Calculated properties

Formula; Symmetry; Case; Method; Result; expt.
MoB2; P6_3/mmc, no. 194; -; DFT-PBEsol; "lowest ω_opt(Γ) (< 0 if imaginary) 203.5 cm-1; average linear CTE at 300 K 3.974 ppm/K; basal-plane linear expansion coefficient α_⊥ at 300 K 3.958 ppm/K; linear thermal expansion coefficient parallel to the c axis at 300 K 4.007 ppm/K; Grüneisen parameter at 300 K 1.251; constant-pressure heat capacity at 300 K 48.03 J/(mol K)"; "MoB2 (P6/mmm): linear thermal expansion coefficient 6.4 10⁻⁶/K (in the basal plane, 300 K, high-temperature X-ray powder diffraction); MoB2 (phase not stated): linear thermal expansion coefficient 7.7 10⁻⁶/K, linear thermal expansion coefficient 10 10⁻⁶/K (along c, 300 to 900 K)"
PdMgF6; R-3; -; PET-OMAD-S (machine-learned potential); "lowest ω_opt(Γ) (< 0 if imaginary) 130.0 cm-1; average linear CTE at 300 K 24.36 ppm/K; Grüneisen parameter at 300 K 0.775; constant-pressure heat capacity at 300 K 164.40 J/(mol K); S_298.15 175.44 J/(mol K)"; -
TlBiS2; R-3m; -; PET-OMAD-S (machine-learned potential); "lowest ω_opt(Γ) (< 0 if imaginary) 42.19 cm-1; average linear CTE at 300 K 24.32 ppm/K; Grüneisen parameter at 300 K 2.030; constant-pressure heat capacity at 300 K 100.72 J/(mol K); S_298.15 181.36 J/(mol K)"; -
GaAlPSb; P3m1, no. 156; -; DFT-PBEsol; "lowest ω_opt(Γ) (< 0 if imaginary) 59.76 cm-1; average linear CTE at 300 K 4.129 ppm/K; basal-plane linear expansion coefficient α_⊥ at 300 K 4.309 ppm/K; linear thermal expansion coefficient parallel to the c axis at 300 K 3.770 ppm/K; Grüneisen parameter at 300 K 0.532; constant-pressure heat capacity at 300 K 90.20 J/(mol K)"; -
C15 CaAl2; -; -; PET-OMAD-S (machine-learned potential); "lowest ω_opt(Γ) (< 0 if imaginary) 149.5 cm-1; average linear CTE at 300 K 10.65 ppm/K; Grüneisen parameter at 300 K 0.939; constant-pressure heat capacity at 300 K 70.35 J/(mol K); S_298.15 88.20 J/(mol K)"; standard entropy 85.4 J/(mol K) (298 K)
wurtzite ZnTe; P6_3mc, no. 186; under 1.5 GPa; DFT-PBEsol; "lowest ω_opt(Γ) (< 0 if imaginary) 36.88 cm-1; average linear CTE at 300 K 6.148 ppm/K; basal-plane linear expansion coefficient α_⊥ at 300 K 6.011 ppm/K; linear thermal expansion coefficient parallel to the c axis at 300 K 6.420 ppm/K; Grüneisen parameter at 300 K 0.720; constant-pressure heat capacity at 300 K 48.10 J/(mol K)"; "ZnTe (F-43m) at ambient pressure: linear thermal expansion coefficient 8.2 10⁻⁶/K (300 K); ZnTe (cubic, F-43m) at ambient pressure: linear thermal expansion coefficient 8.19 10⁻⁶/K (283 K), heat capacity 51 J/(mol K) (300 K); ZnTe (zinc blende, F-43m) at ambient pressure: linear thermal expansion coefficient 8.36 10⁻⁶/K; ZnTe (zincblende, F-43m) at ambient pressure: Grüneisen parameter 0.07 (low-temperature limit, from thermal expansion)"
AgAl3; Pm-3m, no. 221; -; PET-OMAD-S (machine-learned potential); "lowest ω_opt(Γ) (< 0 if imaginary) 114.0 cm-1; average linear CTE at 300 K 19.08 ppm/K; Grüneisen parameter at 300 K 2.183; constant-pressure heat capacity at 300 K 97.36 J/(mol K); S_298.15 137.60 J/(mol K)"; -
Sr2Pb; Pnma, no. 62; -; DFT-PBEsol; "lowest ω_opt(Γ) (< 0 if imaginary) 39.84 cm-1; average linear CTE at 300 K 16.77 ppm/K; Grüneisen parameter at 300 K 1.034; constant-pressure heat capacity at 300 K 74.94 J/(mol K); S_298.15 152.55 J/(mol K)"; -